Calculations on fcc Rh with PET-OMAD-S (machine-learned potential) yield a linear CTE α_avg (300 K) of 8.399 ppm/K, an average Grüneisen parameter at 300 K of 2.403, a Cp(300 K) of 23.82 J/(mol K) and a standard entropy at 298.15 K of 29.74 J/(mol K). Experiment gives it a linear thermal expansion coefficient of 8.5 10⁻⁶/K (electrodeposit), a Grüneisen parameter of 2.2 (fcc), a heat capacity of 25.1 J/(mol K) (293 K) and a standard entropy of 31.8 J/(mol K) (fcc, 298 K).

Calculations on TaV in Pm-3m, cubic with PET-OMAD-S (machine-learned potential) yield a linear CTE α_avg (300 K) of 8.547 ppm/K, an average Grüneisen parameter at 300 K of 1.685, a Cp(300 K) of 48.32 J/(mol K) and a standard entropy at 298.15 K of 73.62 J/(mol K).

Calculations on rock-salt CaTe in Fm-3m with PBEsol yield a linear CTE α_avg (300 K) of 15.55 ppm/K, an average Grüneisen parameter at 300 K of 1.477, a Cp(300 K) of 49.22 J/(mol K) and a standard entropy at 298.15 K of 80.98 J/(mol K). In experiments on CaTe (Fm-3m), the standard entropy is 80.8 J/(mol K) (B1, 298.15 K).

Calculations on B2 MgAg in Pm-3m with PET-OMAD-S (machine-learned potential) yield a linear CTE α_avg (300 K) of 23.11 ppm/K, an average Grüneisen parameter at 300 K of 2.090, a Cp(300 K) of 49.32 J/(mol K) and a standard entropy at 298.15 K of 74.62 J/(mol K). As measured, it has a linear thermal expansion coefficient of 21 10⁻⁶/K (293 K) and a heat capacity of 48.8 J/(mol K) (290 to 373 K, mean over 17-100 C).

With PET-OMAD-S (machine-learned potential), we obtain for AsP3Sc4 in Pm-3m, cubic a linear CTE α_avg (300 K) of 12.30 ppm/K, an average Grüneisen parameter at 300 K of 1.619, a Cp(300 K) of 182.32 J/(mol K) and a standard entropy at 298.15 K of 200.96 J/(mol K).

With PBEsol, we obtain for HK in Fm-3m, cubic (remark: doubtful) a linear CTE α_avg (300 K) of 34.08 ppm/K, an average Grüneisen parameter at 300 K of 1.090, a Cp(300 K) of 38.78 J/(mol K) and a standard entropy at 298.15 K of 49.92 J/(mol K). Experimentally, it has a linear thermal expansion coefficient of 39 10⁻⁶/K (293 to 673 K) and a heat capacity of 38 J/(mol K) (298 K).

Calculations on rock-salt KBr in Fm-3m with PET-OMAD-S (machine-learned potential) yield a linear CTE α_avg (300 K) of 42.44 ppm/K, an average Grüneisen parameter at 300 K of 1.638, a Cp(300 K) of 52.16 J/(mol K) and a standard entropy at 298.15 K of 97.68 J/(mol K). When it is measured, the linear thermal expansion coefficient is 39.2 10⁻⁶/K (295 K, compiled room-temperature measurements), the Grüneisen parameter is 1.43 (adiabatic decompression), the heat capacity is 52.3 J/(mol K) (298 K) and the standard entropy is 22.93 cal/(mol K) (NaCl type, 298 K).

Calculations on AlB2-type TiB2 in P6/mmm with PBEsol yield a linear CTE α_avg (300 K) of 4.671 ppm/K, an average Grüneisen parameter at 300 K of 1.284, a Cp(300 K) of 43.71 J/(mol K) and a standard entropy at 298.15 K of 27.207 J/(mol K). When it is measured, the linear thermal expansion coefficient is 8.28 10⁻⁶/K, the heat capacity is 43.8 J/(mol K) (hexagonal, ceramic, 300 K) and the standard entropy is 28.9 J/(mol K) (298 K).

With PET-OMAD-S (machine-learned potential), we obtain for Al3RhRu2 in P-3m1, trigonal a linear CTE α_avg (300 K) of 8.490 ppm/K, an average Grüneisen parameter at 300 K of 1.816, a Cp(300 K) of 134.70 J/(mol K) and a standard entropy at 298.15 K of 149.34 J/(mol K).

Calculations on La4P3Se in Pm-3m, cubic with PET-OMAD-S (machine-learned potential) yield a linear CTE α_avg (300 K) of 18.70 ppm/K, an average Grüneisen parameter at 300 K of 2.422, a Cp(300 K) of 199.52 J/(mol K) and a standard entropy at 298.15 K of 304.08 J/(mol K).

With PET-OMAD-S (machine-learned potential), we obtain for N3SSc4 in Pm-3m, cubic a linear CTE α_avg (300 K) of 15.03 ppm/K, an average Grüneisen parameter at 300 K of 2.817, a Cp(300 K) of 166.56 J/(mol K) and a standard entropy at 298.15 K of 151.60 J/(mol K).

With PET-OMAD-S (machine-learned potential), we obtain for In4P3Sb in P-43m, cubic a linear CTE α_avg (300 K) of 6.407 ppm/K, an average Grüneisen parameter at 300 K of 0.787, a Cp(300 K) of 185.68 J/(mol K) and a standard entropy at 298.15 K of 282.72 J/(mol K).

Calculations on LiH in Fm-3m with PBE (remark: doubtful) yield a linear CTE α_avg (300 K) of 29.92 ppm/K, an average Grüneisen parameter at 300 K of 1.166, a Cp(300 K) of 28.06 J/(mol K) and a standard entropy at 298.15 K of 18.874 J/(mol K). When it is measured, the linear thermal expansion coefficient is 36.5 10⁻⁶/K (300 K, quoted in Table 2), the heat capacity is 27.96 J/(mol K) (298 K) and the standard entropy is 20.44 J/(mol K) (300 K).

Calculations on zinc blende InP in F-43m, cubic (under 2 GPa pressure) with PET-OMAD-S (machine-learned potential) yield a linear CTE α_avg (300 K) of 3.046 ppm/K, an average Grüneisen parameter at 300 K of 0.448, a Cp(300 K) of 44.92 J/(mol K) and a standard entropy at 298.15 K of 63.84 J/(mol K). When InP (F-43m) at ambient pressure is measured, the Grüneisen parameter is 0.6 (high-temperature value, thermal expansion), the heat capacity is 46.95 J/(mol K) (298 K) and the standard entropy is 59.8 J/(mol K) (298.15 K, evaluated compilation). When InP (sphalerite, F-43m) at ambient pressure is measured, the linear thermal expansion coefficient is 4.6 10⁻⁶/K (300 K).

Calculations on B2 ScRu in Pm-3m with PBEsol yield a linear CTE α_avg (300 K) of 8.961 ppm/K, an average Grüneisen parameter at 300 K of 1.688, a Cp(300 K) of 48.56 J/(mol K) and a standard entropy at 298.15 K of 63.58 J/(mol K).

Calculations on fcc Al (under 10 GPa pressure) with PBE yield a linear CTE α_avg (300 K) of 12.14 ppm/K, an average Grüneisen parameter at 300 K of 1.785, a Cp(300 K) of 22.61 J/(mol K) and a standard entropy at 298.15 K of 23.06 J/(mol K). In experiments on Al (Fm-3m) at ambient pressure, the linear thermal expansion coefficient is 23.6 10⁻⁶/K (wire) and the Grüneisen parameter is 2.14 (adiabatic decompression). In experiments on Al (fcc, Fm-3m) at ambient pressure, the heat capacity is 24.2 J/(mol K) (273 to 373 K) and the standard entropy is 28.3 J/(mol K) (298 K).

Calculations on L12 TaRh3 in Pm-3m with PET-OMAD-S (machine-learned potential) yield a linear CTE α_avg (300 K) of 7.235 ppm/K, an average Grüneisen parameter at 300 K of 2.111, a Cp(300 K) of 95.56 J/(mol K) and a standard entropy at 298.15 K of 127.24 J/(mol K).

With PET-OMAD-S (machine-learned potential), we obtain for Al3Ti in Fmmm, orthorhombic a linear CTE α_avg (300 K) of 12.77 ppm/K, an average Grüneisen parameter at 300 K of 1.637, a Cp(300 K) of 89.76 J/(mol K) and a standard entropy at 298.15 K of 91.16 J/(mol K). Experiment gives Al3Ti (I4/mmm) a linear thermal expansion coefficient of 13.5 10⁻⁶/K. Experiment gives Al3Ti (γ, I4/mmm) a standard entropy of 94.6 J/(mol K) (298 K). Experiment gives Al3Ti (I4/mmm) a heat capacity of 90.48 J/(mol K) (powder, 298.15 K, adiabatic calorimetry).

With PBEsol, we obtain for HgTe4Zn3 in P-43m, cubic a linear CTE α_avg (300 K) of 7.543 ppm/K, an average Grüneisen parameter at 300 K of 0.820, a Cp(300 K) of 194.32 J/(mol K) and a standard entropy at 298.15 K of 350.40 J/(mol K).

Calculations on bcc Rb with LDA (remark: doubtful) yield a linear CTE α_avg (300 K) of 67.47 ppm/K, an average Grüneisen parameter at 300 K of 1.332, a Cp(300 K) of 27.57 J/(mol K) and a standard entropy at 298.15 K of 73.10 J/(mol K). In experiments on it, the linear thermal expansion coefficient is 90 10⁻⁶/K (293 K), the Grüneisen parameter is 1.48 (bcc), the heat capacity is 31.1 J/(mol K) (298 K) and the standard entropy is 76.8 J/(mol K) (bcc, 298 K).

Calculations on Ba4S3Te in Pm-3m, cubic with PET-OMAD-S (machine-learned potential) yield a linear CTE α_avg (300 K) of 15.76 ppm/K, an average Grüneisen parameter at 300 K of 1.635, a Cp(300 K) of 199.04 J/(mol K) and a standard entropy at 298.15 K of 355.28 J/(mol K).

Calculations on Ti4FeRe3 in Im-3m with PBEsol yield a linear CTE α_avg (300 K) of 6.410 ppm/K, an average Grüneisen parameter at 300 K of 1.670, a Cp(300 K) of 188.00 J/(mol K) and a standard entropy at 298.15 K of 227.28 J/(mol K).

Calculations on cubic SnTe with PBEsol yield a linear CTE α_avg (300 K) of 18.71 ppm/K, an average Grüneisen parameter at 300 K of 2.104, a Cp(300 K) of 50.96 J/(mol K) and a standard entropy at 298.15 K of 100.28 J/(mol K). Experimentally, SnTe (Fm-3m) has a linear thermal expansion coefficient of 21.3 10⁻⁶/K (298 K), a heat capacity of 12.422 cal/(mol K) (298 K) and a standard entropy of 101.3 J/(mol K) (298 K).

With PET-OMAD-S (machine-learned potential), we obtain for rock-salt ZrC in Fm-3m a linear CTE α_avg (300 K) of 4.380 ppm/K, an average Grüneisen parameter at 300 K of 1.215, a Cp(300 K) of 38.22 J/(mol K) and a standard entropy at 298.15 K of 34.44 J/(mol K). When ZrC (Fm-3m) is measured, the linear thermal expansion coefficient is 6.6 10⁻⁶/K (NaCl type, 283 to 773 K), the heat capacity is 38 J/(mol K) and the standard entropy is 33.3 J/(mol K) (cubic, 298 K).